PBEsol gives Au8AgSn2 (C2/m) (-1.5% [100] uniaxial strain) an a-axis lattice constant of 15.04 angstrom, a b lattice parameter of 4.176 angstrom, a length of lattice vector c of 6.590 angstrom, a crystallographic density D_x of 15.93 g/cm³, a ⟨d_NN⟩ of 2.869 angstrom and a smallest first-neighbour distance of silver of 2.871 angstrom.
HSE06 predicts that ordered Cd0.125Hg0.375Zn0.5Se (P3m1) (with the lattice vectors of CdHg3Zn4S8) has a calculated minimum direct band gap of 0.912 eV.
HSE06 predicts that Ga3AlPSb3 (R3m) (+0.5% biaxial strain in the (0001) plane) has a near-Fermi-level density of states (DOS, window half-width ≈ 0.2 eV) of 0.020 states/eV per atom.
HSE06 predicts that Na2NiVF7 (Imma) has a calculated band-gap energy of 3.64 eV.
r2SCAN gives tetragonal Nd2MoO6 (I41/acd) an electron effective mass in the ab plane of 2.8 m₀.
r²SCAN+rVV10 and r²SCAN predicts that BaTaNbS6 (P3) has a ⟨ħω_LO⟩ of 24 meV.
optB88-vdW predicts that 2H-NbSe2 (+4.5% [1-100] uniaxial strain) has a near-Fermi-level density of states (DOS, window half-width ≈ 0.2 eV) of 1.012 states/eV per atom, a strain-induced change in total energy of 16.32 meV/atom and a tension-positive uniaxial stress of 5.076 GPa.
r2SCAN gives La4O4S3 (Amm2) (at a temperature of 600 K) an upper cut-off frequency enclosing 50% of the integrated spectral thermal conductivity κ(ω) of 54 1/cm and an upper cut-off frequency enclosing 90% of the integrated spectral thermal conductivity κ(ω) of 216 1/cm.
HSE06 predicts that AgTcF6 (R-3) has a calculated minimum direct band gap of 0.91 eV.
BEEF-vdW predicts that TaIrPtNi (I-4m2) has a V/N of 14.8 Å³ per atom.
Boltzmann transport with scattering in proportion to the density of states (r²SCAN's bands fitted to HSE06's, with spin-orbit coupling) gives As4S4 (C2/c) (temperature: 600, bands: hse06, doping: 21) a thermopower at 600 K for electron doping of 10²¹ cm⁻³ in the DOS scattering model of -124 μV K⁻¹ and a p-type Seebeck coefficient S (p = 10²¹ cm⁻³, T = 600 K, τ⁻¹ ∝ DOS) of 54 μV K⁻¹.
r2SCAN predicts that MgNbPt6 (P4/mmm) has an Im ε_inter at ħω = 0.5 eV of 18, an Im ε_inter at ħω = 0.75 eV of 29, an Im ε_inter at ħω = 1 eV of 46, an Im ε_inter at ħω = 1.25 eV of 51, an Im ε_inter at ħω = 1.5 eV of 41 and an Im ε_inter at ħω = 2 eV of 30.
HSE06 gives Li2CrP2O7 (P21) a calculated band-gap energy of 4.40 eV.
r²SCAN+rVV10 with HSE06 band edges gives a bilayer with PtSeS on top of MoSe2 (remark: this method failed a lab check: barrier for holes) a ΔE_v (MoSe2 relative to PtSeS) of 0.983 eV.
r2SCAN gives Nb2HgC (P-3m1) a bulk modulus of 162 GPa.
r²SCAN+rVV10 gives BaAg4Te3 (P4/mmm) a shear modulus of elasticity of 13.5 GPa, a modulus of elasticity of 37.0 GPa, a transverse contraction ratio of 0.37, a crystallographic density D_x of 7.28 g/cm³, a modulus of hydrostatic compression of 48.9 GPa and a universal anisotropy index A^U of 0.55.
r²SCAN+rVV10 with HSE06 band edges predicts that oxygen at the nitrogen position (ON) in CuC3NH4I (P-1) (remark: further charges may be stable) has an unpaired electron count at charge 0 of 1.
r2SCAN predicts that Zr5In2C3 (R-3m) (remark: metallic, and in good metals electrons carry most of the heat) has a bulk-to-shear modulus ratio of 1.41, a longitudinal sound velocity of 6.24 km/s, a transverse acoustic velocity of 3.76 km/s, a mean sound speed of 4.16 km/s, a characteristic Debye temperature Θ of 479 K and a minimum lattice thermal conductivity of 1.1 W/(m K).
HISS predicts that the (101) surface plane of Ti4CoGe3 (I4/mcm) (8.8 Å thick film) has a calculated band-gap energy of 0.00 eV.
r2SCAN gives the (110) surface plane of orthorhombic ZnSnN2 (Pna21) a vacuum work function of 5.08 eV. Measurements on ZnSnN2 (Pna21) find a work function of 4.04 eV (film, (001) face, UPS).
r2SCAN gives SrIn2Al2 (I4/mmm) a V/N of 25.5 Å³ per atom.
r2SCAN predicts that the (110) surface of CuHg2AlS4 (I-4) (ending in half a plane of CuHg over S, from the bulk band edges) has a surface ionization potential of 6.21 eV.
r2SCAN gives WRu4NiAl2 (R-3m) (-2.4% biaxial strain parallel to (10-10)) an a-axis lattice constant of 4.289 angstrom, a length of lattice vector c of 20.13 angstrom, a crystallographic density D_x of 11.13 g/cm³, a ⟨d_NN⟩ of 2.491 angstrom, a smallest first-neighbour distance of ruthenium of 2.469 angstrom and a longest Ru bond length in the first coordination shell of 3.029 angstrom.
r²SCAN+U gives NiSn(SO4)2 (C2/m) a stiffness coefficient c46 of -6.8 GPa.
r2SCAN gives Ca2Nb2O7 (P-1) (at a temperature of 600 K) a median phonon MFP for thermal transport of 6.6 nm, a median group velocity v_g of the heat carriers of 2.7 km/s and a median relaxation time τ of the heat carriers of 2.2 ps.
r²SCAN+rVV10 gives Fr2PdBr5 (P4/mmm) a m_h* (ab plane) of 6.1 m₀ and a hole eff. mass (c direction) of 0.035 m₀.
r2SCAN gives ordered In0.2Ga0.8N (I-4m2) an electron effective mass of 0.14 m₀.
HSE06 gives the hydrogen–oxygen complex (H(i)–O(C)) in 4H-SiC (P63mc) (remark: shallow levels aren't counted) a maximum stable charge of 3 e and a most negative stable charge state of -1 e.
r²SCAN+rVV10 with HSE06 band edges gives a film of tetragonal NaMgAs(001) on tetragonal InGaSb2(100) [zincblende (110)], coincidence cell 2 a ΔE_v (NaMgAs relative to InGaSb2) of -0.652 eV and a ΔE_c (NaMgAs relative to InGaSb2) of 0.991 eV.
r2SCAN predicts that BaMgAu2 (R-3m) has a frequency of the lowest Γ-point optical mode (negative values denote imaginary frequencies) of 67.85 1/cm.
PBEsol predicts that BiTaO4 (Cmc21) has a calculated minimum direct band gap of 3.186 eV. Experimentally, BiTaO4 (P-1) has a band gap of 3.06 eV (powder, UV-vis diffuse reflectance).
r2SCAN gives HoPdBi (F-43m) (at 300 K) a cubic-to-harmonic force ratio in percent at classical thermal displacements of 17, a 100 × τ_4ph⁻¹/τ_total⁻¹ for heat-carrying modes of 8 and a coherence contribution to lattice thermal conductivity in percent of 0.00.